According to DFT-HSE06, Cs2CuAuCl2Br4 (space group I4/mmm) has a calculated minimum direct band gap of 1.341 eV and a direction-averaged hole mass mh (harmonic mean) of 0.431 m0.
At the PBEsol0 level, rhombohedral BiFeO3 (space group R3c) (-1% biaxial strain in the (0001) plane) shows a calculated minimum direct band gap of 4.357 eV, a largest atomic spin magnetic moment of 4.033 Bohr magnetons, an E(ε) − E(0) of 2.681 meV per atom and a mean in-plane normal stress in the tension-positive convention of -3.565 GPa. Experimentally, BiFeO3 (R3c) has an ordered moment of 3.9 μB (for Fe, give or take 0.2, including the spin that spreads onto neighbouring oxygen, at 5 K, by inelastic neutron scattering, on a single crystal).
According to evGW0@r2SCAN, WMo3SSe7 (space group P3m1) (P = 4.5 GPa) has a calculated minimum direct band gap of 1.523 eV.
According to LDA (VWN), LiYSTe (space group P3m1) has a calculated minimum direct band gap of 2.323 eV.
According to DFT-HSE06, CdHgSSe (space group P3m1) has a calculated minimum direct band gap of 0.761 eV.
According to r2SCANh, Ag2SnSiTe4 (space group P1) (+3% [010] uniaxial strain) has a calculated minimum direct band gap of 0.886 eV.
According to B1WC, PdTl2F6 (space group Fm-3m) has a calculated minimum direct band gap of 3.193 eV.
According to DFT-r2SCAN, CuSn2GaO4 (space group C2/m) has a calculated minimum direct band gap of 1.474 eV.
According to GW (G₀W₀@PBE), ordered Ba0.5Sr0.5O (space group P-6m2) (+2% [11-20] uniaxial strain) has a calculated minimum direct band gap of 4.180 eV.
At the DFT (LDA) level, ordered Li0.5K1.5S (space group P-4m2) shows a calculated minimum direct band gap of 2.286 eV.
According to HISS, Rb5AuI4 (space group I4/mmm) (+1% biaxial strain in the (001) plane) has a calculated minimum direct band gap of 3.555 eV.
According to TPSSh, AgCN (space group R3m) (-1% (11-20) biaxial strain) has a calculated minimum direct band gap of 4.594 eV.
According to B3LYP, CdZn3S4 (space group Amm2) has a calculated minimum direct band gap of 3.111 eV. As measured, Cd0.25Zn0.75S (alloy, P63mc) has a band gap of 3.2 eV (film, optical absorption).
At the rev-vdW-DF2 level, Ga2ScB3N6 (space group P-62m) (remark: doubtful: it relaxed to a cell whose proportions differ from the given one's by over 8%) shows a calculated minimum direct band gap of 1.206 eV.
At the DFT-HSE06 level, a sheet of PbO (space group Pnma) (1L) shows a calculated minimum direct band gap of 3.442 eV. As measured, bulk PbO (P4/nmm) has a smallest direct gap of 2.84 eV (300 K, optical absorption).
At the optPBE-vdW level, ordered Mg0.25Cd0.75S (space group P21/m) shows a calculated minimum direct band gap of 0.738 eV.
At the PBE0 level, TeSe2 (space group C2/m) (-4.5% biaxial strain in the (100) plane, other dimensions held) shows a calculated minimum direct band gap of 1.947 eV.
At the vdW-DF-cx level, C20H17ClN2O4 (space group P1) (P = 8 GPa) shows a calculated minimum direct band gap of 2.969 eV.
At the DFT-HSE06 level, 15R-ZnS (space group R3m) (-1.5% uniaxial strain along [1-100]) shows a calculated minimum direct band gap of 3.397 eV. In the lab, unstrained ZnS (β, F-43m) shows a band gap of 3.6 eV (0 K).
According to MGGAC, the (100) facet of ordered In0.2Al0.8N (space group I-4) (14.2 Å thick) has a calculated minimum direct band gap of 1.676 eV. In experiments on In0.2Al0.8N (alloy, P63mc), the band gap is 4.44 eV (film, in the basal plane, 300 K, spectroscopic ellipsometry).
According to DFT-HSE06, the (100) surface of CdHg2Zn2Te5 (space group I-4m2) (6.7 Å film) has a calculated minimum direct band gap of 1.701 eV.
According to DFT-PBEsol, Sn2Ge5Se3Te4 (space group Cm) (+3% biaxial strain in the (100) plane, other dimensions held) (remark: doubtful: the gap is so narrow that the bands may be crossed or inverted) has a calculated minimum direct band gap of 0.182 eV.
According to evGW0@PBEsol, Sn3Si2GeN8 (space group Cm) (P = 10 GPa) has a calculated minimum direct band gap of 2.411 eV.
At the DFT (LDA) level, CdIn2PbO6 (space group R3) shows a calculated minimum direct band gap of 0.246 eV.
At the DFT-HSE06 level, AuCuO (space group P21/m) (+1% biaxial (100) strain at constant perpendicular cell length) shows a calculated minimum direct band gap of 1.452 eV.
According to DFT-PBEsol, UBi2O6 (space group P-3m1) has a calculated minimum direct band gap of 1.635 eV.
At the N12-SX level, Kr (space group Fm-3m) shows a calculated minimum direct band gap of 8.523 eV. In experiments on Kr (solid, Fm-3m), the band gap is 11.6 eV (single crystal).
At the GW (G₀W₀@PBEsol) level, Sr4MgZnSb4 (space group Cm) (+0.75% biaxial strain in the (001) plane) shows a calculated minimum direct band gap of 1.223 eV.
At the DFT-PBEsol level, hexagonal ZnTe (space group P63mc) (+0.75% (10-10) biaxial strain) shows a calculated minimum direct band gap of 1.173 eV. When ZnTe (P63mc) is measured, the band gap is 2.3 eV (nanostructure, micro-photoluminescence of single nanowires at room temperature).
According to DFT-HSE06, HgZn2S2Te (space group Imm2) has a calculated minimum direct band gap of 1.035 eV.
At the DFT-r2SCAN level, palmierite-type Ba3Nb2O8 (space group R-3m) (-2% (10-10) biaxial strain) shows a calculated minimum direct band gap of 5.439 eV.
According to DFT-HSE06, Ga4TaNb3O16 (space group C2) has a calculated minimum direct band gap of 5.013 eV.